Computed values

TiPtCu₂ (P2₁/m); r2SCAN meta-GGA; reflectivity at 450 nm: 51 %; reflectivity at 550 nm: 55 %; reflectivity at 633 nm: 55 %; reflectivity at 650 nm: 55 %
ErNi₄Au(110) surface (F-43m), top layer half a layer of Ni, then ErNi₂Au; r2SCAN meta-GGA; specific surface energy: 1.98 J m⁻²
Rb₃ScTa₂O₈ (P-3m1); r2SCAN meta-GGA; average electron effective mass: 1.30 m0
AgAsTeO6 (P-31c); r2SCAN meta-GGA; per-atom electron population of the occupied Ag(4d) states: 9.9; DOS-weighted average of E − E_VBM over occupied Ag 4d states: -1.03 eV; per-atom electron population of the occupied As(4s) states: 0.7; DOS-weighted average of E − E_VBM over occupied As 4s states: -11.14 eV; per-atom electron population of the occupied As(4p) states: 1.2; DOS-weighted average of E − E_VBM over occupied As 4p states: -6.93 eV
4H-carborundum (P6₃mc), beryllium diffusing interstitially, q = +2; HSE06 hybrid DFT; migration energy barrier Em parallel to the (0 0 1) plane: 1.96 eV
ordered Hf₀.₅Zr₀.₃₇₅Ti₀.₁₂₅ (Pmm2); r2SCAN meta-GGA; calculated SOC-corrected band gap: 0.00 eV
molybdic oxide-II (P2₁/m); rev-vdW-DF2; average volume per atom: 12.8 Å^3/atom [experiment: MoO3 (Pnma): volume 12.69 Å³/atom (diffraction)]
Pd₃CuGa₄ (R3); r2SCAN meta-GGA; absolute value of eQV_zz/h at the copper nucleus: 2.34 MHz; highest Cu NQR frequency: 1.17 MHz